First-principles data

ZB InP, N(P)–Zn(In) by HSE06 → binding energy (positive if they attract) (Fermi level at the valence band's top) -0.07 eV, binding energy (positive if they attract) (Fermi level at mid-gap) -0.07 eV, binding energy (positive if they attract) (Fermi level at the conduction band's bottom) -0.07 eV, binding energy (positive if they attract) (between neutral defects) -0.07 eV
MnInSn2Se5 (space group Cmc2_1) by r2SCAN+rVV10 → magnetisation 0.20 T, spin polarisation at Fermi level 87 %
Ti4InGa (space group C2/m) by BLYP (remark: doubtful: it includes the strain energy of another functional's geometry) → energy of formation -0.14 eV per atom
Ti6BeSb2 (space group P-62m) by r²SCAN → field gradient Vzz (Be) -0.20 ×10²¹ V/m², field gradient's asymmetry (Be) 0.00, quadrupole coupling size (Be) 0.262 MHz, highest NQR line (Be) 0.131 MHz, field gradient Vzz (Sb) 6.93 ×10²¹ V/m², field gradient's asymmetry (Sb) 0.00
Y5Ni2As (space group Fmmm) by r²SCAN → lattice constant a 10.68 Å, lattice constant b 10.68 Å, lattice constant c 12.92 Å
SrBi2Se4 (space group Cmcm) by r2SCAN+rVV10 → field gradient Vzz (Sr) 5.20 ×10²¹ V/m², field gradient's asymmetry (Sr) 0.36, quadrupole coupling size (Sr) 38.4 MHz, highest NQR line (Sr) 6.33 MHz, field gradient Vzz (Bi) -12.7 ×10²¹ V/m², field gradient's asymmetry (Bi) 0.03
KInSb4 (space group Pnma) by r²SCAN → density 4.94 g/cm³, energy above competing phases -19 meV/atom, cohesive energy 2.55 eV/atom
Sr6Y2Al4O15 (space group C2) by r²SCAN → elastic constant (C11) 172 GPa, elastic constant (C12) 50.2 GPa, elastic constant (C13) 81.0 GPa, elastic constant (C22) 172 GPa, elastic constant (C23) 63.3 GPa, elastic constant (C33) 211 GPa
La7Sn3 (space group C2/m) by r²SCAN → reflectance (450 nm) 52 %, reflectance (550 nm) 55 %, reflectance (633 nm) 57 %, reflectance (650 nm) 57 %
Y5Ni2In (space group I4/mcm) by r²SCAN → energy above hull 31 meV/atom, cohesive energy 4.40 eV/atom, density 5.65 g/cm³
Ta2V3Ni (space group R-3m) by MACE-MPA-0 (machine-learned potential) → lowest optical phonon at the zone centre (negative if imaginary) 82.80 cm⁻¹
NbO2 (space group P2_1/c), temp. 600 K by r²SCAN → median free path (heat carriers) 11 nm, median speed (heat carriers) 3.5 km/s, median lifetime (heat carriers) 3.1 ps
InAlS3, Se substituting for S (site 1 of 3) in a sheet, 1 in 24 by HISS → electron affinity 4.29 eV
K2MnTe2 (space group Ibam) by r2SCAN+rVV10 → volume 35.5 Å³ per atom [experiment: volume = 36.25 Å³/atom (diffraction)]
NaBN2H6 (space group P2_1/c) by r²SCAN → shear modulus 7.7 GPa, Young's modulus 20.1 GPa, Poisson ratio 0.31, density 1.26 g/cm³, hydrostatic bulk modulus 16.4 GPa, universal anisotropy index 2.9
BaMnS3 (space group P63/mmc) by r²SCAN → electron mass (in the ab plane) 0.97 m_e, electron mass (along c) 0.48 m_e
AgAl3As2Te2 (space group P-4m2), Te vacancy, in the growth that favours it most by r2SCAN+rVV10 with HSE06 band edges (remark: further charges may be stable) → formation energy with Fermi level at valence band top (charge +2) 2.27 eV, formation energy with Fermi level at valence band top (charge +1) 1.63 eV, formation energy with Fermi level at valence band top (charge 0) 1.38 eV, formation energy with Fermi level at valence band top (charge -1) 2.13 eV, formation energy with Fermi level at valence band top (charge -2) 3.48 eV
Ca2CuAu3Zn4 (space group P-4m2) by r²SCAN → unscreened plasma energy of free electrons 5.48 eV, least unscreened plasma energy over polarisations 4.46 eV, lowest plasmon 8.56 eV, plasmonic quality −ε1/ε2 at 633 nm 1.7, sunlight absorbed by an opaque piece 22 %, daylight through a 10 nm film 34 %
La(111) on top of B-terminated HfB2(0001) by r2SCAN+rVV10 → work of separation 4.62 J/m², work of adhesion (at most twice the metal's surface energy) 1.70 J/m², contact angle 0 degrees, spacing 2.05 Å
SrPtWO6 (space group P312) by r²SCAN → largest longitudinal e 0.17 C/m², largest longitudinal d 2.8 pC/N, largest shear d 7.9 pC/N, size of hydrostatic d 0.0 pC/N, largest longitudinal g 21.1 mV m/N, largest thickness coupling k2 0.1 %
MgCuAl (space group Imma) by vdW-DF2 → lowest optical phonon at the zone centre (negative if imaginary) 75.97 cm⁻¹
ZrS3 (space group Cmcm), Br(S) center, 4c position, (x, y, z) = (0, 0.72, 0.25) by HSE06 (remark: further charges may be stable) → transition level above valence band (+1/-1) 1.63 eV, transition level below conduction band (+1/-1) 0.20 eV
C16H14INO (space group P2_1) by r2SCAN+rVV10 → volume 10.7 Å³ per atom
PtIrCu2Al6 (space group Cm) by SevenNet-l3i5 (machine-learned potential) → volume 15.6 Å³ per atom
ZrTi5Sn3 (space group P6_3/mcm) by r²SCAN → electrons per atom (filled shells, Zr 4d) 3.3, band centre from the Fermi level (filled shells, Zr 4d) -1.77 eV, electrons per atom (filled shells, Ti 3d) 3.0, band centre from the Fermi level (filled shells, Ti 3d) -1.40 eV, electrons per atom (filled shells, Sn 5s) 1.3, band centre from the Fermi level (filled shells, Sn 5s) -8.28 eV
BaSrPdIn (space group R3m) by r2SCAN+rVV10 → exfoliation energy 31.1 meV/Å², exfoliation energy 149 meV/atom, exfoliation energy from a better stacking 31.6 meV/Å², layer states at Fermi level 0.78 per eV per atom, layer step in vacuum level 0.03 eV
orthorhombic SrBi4Ti4O15 by r²SCAN → bulk over shear modulus 1.56, longitudinal sound speed 4.70 km/s, transverse sound speed 2.76 km/s, mean sound speed 3.06 km/s, Debye temperature 390 K, minimum lattice thermal conductivity 1.0 W/(m K)
Cu12Zn5Ga2 (space group C2/m) by r²SCAN → plasma frequency 6.77 eV, rms Fermi velocity 9.42 ×10⁵ m/s, resistivity times mean free path 10.5 ×10⁻¹⁶ Ω m², lowest plasma frequency 6.27 eV, highest plasma frequency 7.23 eV, resistivity times mean free path along best axis 9.60 ×10⁻¹⁶ Ω m²
Li6MoN4 (space group P4_2/nmc) by r²SCAN → mean Bader basin volume (Li) 3.1 Å³, mean Bader basin volume (Mo) 12.1 Å³, mean Bader basin volume (N) 19.2 Å³
amorphous Si51B27Ba22 oxide by r2SCAN+rVV10 (remark: a learned potential made the glass) → density 3.181 g/cm³, Young's modulus 53.602 GPa, mean coordination of the cations 4.592, mean bond length 2.023 Å, formation energy -2.963 eV/atom
(010)-oriented NbPtGe surface (space group Pnma), 7.9 Å thick film by PBEsol → density of states within about 0.2 eV of the Fermi level 0.846 states/eV per atom
GaTaO4 (space group I4_1md), n-type conduction by r2SCAN+SOC → highest power factor over relaxation time (300 K) 4.8 ×10¹⁰ W/(m K² s), highest power factor over relaxation time (600 K) 13 ×10¹⁰ W/(m K² s), highest power factor over relaxation time (900 K) 23 ×10¹⁰ W/(m K² s)